{"compound": "Zr2V3Mn", "space_group": "R-3m", "method": "DFT (r2SCAN)", "remark": "without LO-TO splitting", "top optical phonon [cm⁻¹]": 300}
{"compound": "BaAgZnGa2", "space_group": "I-4m2", "method": "PET-MAD-S 1.6 (machine-learned potential)", "remark": "without LO-TO splitting", "top optical phonon [cm⁻¹]": 160}
{"compound": "GaO (gallium monoxide)", "space_group": "Immm", "method": "DFT (PBEsol)", "remark": "without LO-TO splitting", "top optical phonon [cm⁻¹]": 561}
{"compound": "ordered Mg0.75Cd0.25Te", "space_group": "P-43m", "system": "-1.5% uniaxial deformation along [111]", "method": "DFT (r2SCAN)", "remark": "without LO-TO splitting", "top optical phonon [cm⁻¹]": 273}
{"compound": "spinel cobalt(II,III) oxide", "method": "PBEsol, harmonic, on the crystal relaxed again in that", "remark": "without LO-TO splitting", "top optical phonon [cm⁻¹]": 643, "expt.": "highest zone-centre phonon = 691 cm⁻¹ (spinel, 312 K, A1g, Raman-active modes only)"}
{"compound": "ordered Mg0.5Zn0.5Sc", "space_group": "P4mm", "method": "DFT (PBEsol)", "remark": "without LO-TO splitting", "top optical phonon [cm⁻¹]": 238}
{"compound": "Bi2SeO6", "space_group": "Ccce", "method": "r²SCAN+D4", "remark": "without LO-TO splitting", "top optical phonon [cm⁻¹]": 864}
{"compound": "Cs3Er2I9", "space_group": "P63/mmc", "method": "r²SCAN+rVV10", "remark": "without LO-TO splitting", "top optical phonon [cm⁻¹]": 166}
{"compound": "Sc2O2Se", "space_group": "P-3m1", "system": "-1% uniaxial deformation along [0001]", "method": "rVV10", "remark": "without LO-TO splitting", "top optical phonon [cm⁻¹]": 487}
{"compound": "ordered Mg0.25Zn0.75O", "space_group": "Pm", "system": "-0.75% uniaxial deformation along [001]", "method": "DFT (PBEsol)", "remark": "without LO-TO splitting", "top optical phonon [cm⁻¹]": 550}
{"compound": "Sn2Se3 (tin sesquiselenide)", "space_group": "R-3m", "system": "cell parameters taken from Sn2Te3", "method": "r²SCAN+rVV10", "remark": "without LO-TO splitting", "top optical phonon [cm⁻¹]": 180}
{"compound": "TiTe3O8 (titanium tellurite)", "space_group": "Ia-3", "method": "hybrid DFT (HSE06)", "remark": "without LO-TO splitting", "top optical phonon [cm⁻¹]": 893}
{"compound": "Zr4PtIn3", "space_group": "P4/mmm", "method": "SevenNet-0 (machine-learned potential)", "remark": "without LO-TO splitting", "top optical phonon [cm⁻¹]": 180}
{"compound": "Al6Pb5", "space_group": "R-3c", "method": "DFT (r2SCAN)", "remark": "without LO-TO splitting", "top optical phonon [cm⁻¹]": 289}
{"compound": "Bi3PS3", "space_group": "P21/m", "method": "r²SCAN+rVV10", "remark": "has imaginary modes; without LO-TO splitting", "top optical phonon [cm⁻¹]": 311}
{"compound": "denningite-type CuMnTe4O10", "method": "r²SCAN+U", "remark": "without LO-TO splitting", "top optical phonon [cm⁻¹]": 765}
{"compound": "CsZn4BiAs2", "space_group": "P4/mmm", "system": "pressure: 1 GPa", "method": "DFT (PBEsol)", "remark": "without LO-TO splitting", "top optical phonon [cm⁻¹]": 213}
{"compound": "Ir4PdAuZn6", "space_group": "I4/mmm", "system": "under uniaxial strain of +2% in the [001] direction, other dimensions fixed", "method": "DFT (r2SCAN)", "remark": "without LO-TO splitting", "top optical phonon [cm⁻¹]": 228}
{"compound": "Ga5P3Se2S", "space_group": "Pmm2", "method": "DFT (r2SCAN)", "remark": "without LO-TO splitting", "top optical phonon [cm⁻¹]": 406}
{"compound": "InGaBi2O8", "space_group": "P-1", "method": "DFT (PBEsol)", "remark": "without LO-TO splitting", "top optical phonon [cm⁻¹]": 663}
{"compound": "LiYS2", "space_group": "R3m", "method": "DFT (PBEsol)", "remark": "without LO-TO splitting", "top optical phonon [cm⁻¹]": 323}
{"compound": "ScZrRu2", "space_group": "P4/mmm", "method": "hybrid DFT (HSE06)", "remark": "without LO-TO splitting", "top optical phonon [cm⁻¹]": 313}
{"compound": "Lu2CdS4 thiospinel", "method": "DFT (r2SCAN)", "remark": "without LO-TO splitting", "top optical phonon [cm⁻¹]": 349}
{"compound": "Au2Pb", "space_group": "Fd-3m", "method": "DFT-LDA", "remark": "without LO-TO splitting", "top optical phonon [cm⁻¹]": 219}
{"compound": "ordered In0.4Al0.6P", "space_group": "I-4m2", "system": "pressure: 2 GPa", "method": "DFT (PBEsol)", "remark": "without LO-TO splitting", "top optical phonon [cm⁻¹]": 451}
{"compound": "Rb4TlH5", "space_group": "R-3m", "method": "SevenNet-0 (machine-learned potential)", "remark": "without LO-TO splitting", "top optical phonon [cm⁻¹]": 541}
{"compound": "Cs3Ti2Br9", "space_group": "Cmc21", "method": "r²SCAN+U+rVV10", "remark": "without LO-TO splitting", "top optical phonon [cm⁻¹]": 290}
{"compound": "Au2HgSiS2Se2", "space_group": "C2", "method": "DFT (r2SCAN)", "remark": "without LO-TO splitting", "top optical phonon [cm⁻¹]": 485}
{"compound": "FeC4O4·2H2O", "space_group": "R-3", "method": "r²SCAN+U+rVV10", "remark": "without LO-TO splitting", "top optical phonon [cm⁻¹]": 3398}
{"compound": "MoTiCN", "space_group": "R3m", "system": "pressure: 7.5 GPa", "method": "hybrid DFT (HSE06)", "remark": "without LO-TO splitting", "top optical phonon [cm⁻¹]": 725}
{"compound": "TeS", "space_group": "P1", "system": "-3% biaxial strain parallel to (001), zero out-of-plane strain", "method": "DFT (r2SCAN)", "remark": "doubtful: it relaxed to a cell whose proportions differ from the given one's by over 8%; without LO-TO splitting", "top optical phonon [cm⁻¹]": 429}
{"compound": "rock-salt indium nitride", "system": "strained +4.5% in shear between [110] and [001]", "method": "hybrid DFT (HSE06)", "remark": "without LO-TO splitting", "top optical phonon [cm⁻¹]": 280, "expt.": "InN (F-43m): highest zone-centre phonon = 457 cm⁻¹ (film, Raman scattering)"}